DFT results

WTe2 (Pmn21) by r2SCAN+rVV10 -> mean linear thermal expansion (1000 K) 6.3 ppm/K, mean linear thermal expansion (1300 K) 6.0 ppm/K
α-rhombohedral boron by r²SCAN -> mean linear thermal expansion (1000 K) 7.6 ppm/K, mean linear thermal expansion (1300 K) 7.9 ppm/K
2H-MoSe2 (P63/mmc) by r2SCAN+rVV10 -> mean linear thermal expansion (100 K) 5.5 ppm/K, mean linear thermal expansion (200 K) 7.5 ppm/K, mean linear thermal expansion (300 K) 8.0 ppm/K, mean linear thermal expansion (400 K) 8.2 ppm/K, mean linear thermal expansion (500 K) 8.4 ppm/K, mean linear thermal expansion (700 K) 8.5 ppm/K; vs lab value: linear thermal expansion coefficient 7.2 10⁻⁶/K (in the basal plane, 293 to 1073 K, X-ray diffraction)
cubic In₈As₇P (F4̄3m) by r2SCAN+rVV10 -> mean linear thermal expansion (1000 K) 5.7 ppm/K, mean linear thermal expansion (1300 K) 5.7 ppm/K